HSE06 predicts that SbSO [No. 139] (remark: doubtful) has a computed band gap of 0.37 eV.

r2SCAN gives Y2Sc3Sn4 [P21/c] a computed band gap of 0.00 eV.

DD-r²SCANH with spin-orbit coupling predicts that gallium telluride [No. 164] has a computed band gap of 1.05 eV. Measurements on GaTe (phase not stated) find a band gap of 1.65 eV (direct).

HSE06 gives the (100) surface of Pt2ZnGa2 [P4/mbm] (3.5 Å film) a computed band gap of 0.00 eV.

HSE06 predicts that Ga4Se3S5 [No. 1] (+2.4% biaxial strain in the (001) plane) has a computed band gap of 1.88 eV.

r²SCAN+D3(BJ) gives SnVSe4 [No. 12] a computed band gap of 0.00 eV.

HSE06+D3 predicts that C18H16Cl2N4Pd [P-1] has a computed band gap of 4.18 eV.

r2SCAN predicts that Zn2AgMg3Y3 [No. 189] has a computed band gap of 0.00 eV.

HSE06 gives MgAl2SnN4 [I-42m] a computed band gap of 3.37 eV.

HSE06 gives RbNa2Au3As2 [R-3m] a computed band gap of 0.61 eV.

HSE06 predicts that RbCsGeSeS2 [No. 12] has a computed band gap of 3.07 eV.

HSE06 predicts that Ni2SrTl3F9 [No. 164] has a computed band gap of 5.06 eV.

optB88-vdW predicts that lead hafnate [No. 160] (at 10 GPa) has a computed band gap of 2.75 eV. Experimentally, PbHfO3 (perovskite, Pbam) at ambient pressure has a band gap of 3.4 eV (optical measurement).

r2SCAN predicts that Nb3TaP2N2 [No. 8] has a computed band gap of 0.00 eV.

LDA gives In2Se2BrI [No. 8] (on the lattice of In2Te2BrI) a computed band gap of 0.97 eV.

r²SCANh predicts that BeSO4 [I-4] has a computed band gap of 8.92 eV.